formula & space group & case & observed & theory & cell volume per atom [Å³ per atom] \\
\hline
pyrite-type lead dioxide & - & - & PbO2 (P42/mnm): volume 13.88 Å³/atom (diffraction) & r2SCAN & 13 \\
barium zirconium selenide & Pm-3m & - & - & r2SCAN+rVV10 & 29 \\
Fe₄BaS₇ & P1 & - & - & r2SCAN & 22 \\
AgSr₂As₂H & P3m1 & - & - & r2SCAN & 24 \\
D022 Ni₃Nb & - & - & volume 12.14 Å³/atom (diffraction) & LDA & 12 \\
cubic perovskite HgCsF₃ & - & - & volume 19.09 Å³/atom (diffraction) & PBE & 20 \\
NbRuN₂ & P-6m2 & - & - & PET-OMat-S (machine-learned potential) & 11 \\
barium bromide & Pbca & - & BaBr2 (Pnma): volume 33.90 Å³/atom (diffraction) & r2SCAN & 39 \\
wurtzite zinc sulphide & P6₃mc & - & volume 19.81 Å³/atom (diffraction) & r2SCAN & 20 \\
GdPt4Cd & F-43m & - & - & r2SCAN & 18 \\
Nb₂Ti₂ZrN₅ & R3m & - & - & PET-OMat-S (machine-learned potential) & 11 \\
RuTaCN & P3m1 & - & - & PBEsol & 12 \\
YSeCl & P2₁/m & - & - & r2SCAN+D4 & 30 \\
IrInS₃ & Pna2₁ & - & - & r2SCAN & 18 \\
aluminum nitride & - & at 3 GPa & AlN (P63mc) at ambient pressure: volume 10.43 Å³/atom (diffraction) & MEAM (force field) & 10 \\
MnCu₂O₄ & Pmmn & - & - & r2SCAN & 11 \\
RaCrO4 & I41/amd & - & - & r2SCAN+U & 16 \\
copper metavanadate & P-1 & - & - & r2SCAN & 12 \\
LiCo6Ge6 & P6/mmm & - & volume 13.12 Å³/atom (diffraction) & r2SCAN & 13 \\
Ti₃C₂Al & P6₃/mmc & - & - & r2SCAN & 13 \\
cubic mercuric fluoride & - & - & volume 14.17 Å³/atom (diffraction) & PBEsol & 14 \\
Mn2TiGa & Fm-3m & - & - & r2SCAN & 14 \\
ZnCdO₂ & P-4m2 & - & - & PBE & 14 \\
MoCsI₄ & R3m & - & - & r2SCAN+rVV10 & 43 \\
BiPb₆ & R-3m & - & - & r2SCAN+rVV10 & 31 \\
TiFeLiO₄ & Cm & - & - & r2SCAN+U & 10 \\
cadmium diarsenide & I4₁22 & under biaxial strain of -2.4% in the (001) plane & - & PBEsol & 24 \\
CoFeB & P4/mbm & - & - & r2SCAN & 9 \\
B3 aluminum phosphide & - & - & - & PET-OMAD-S+D3(BJ) (machine-learned potential) & 20 \\
V₂Zr₃Si₃ & P6₃/mcm & - & - & PBEsol & 16 \\
Pd₂RbSe₃ & R-3m & - & - & optB86b-vdW & 26 \\
Cs2RbTaS4 & P21/c & - & - & HSE06 & 36 \\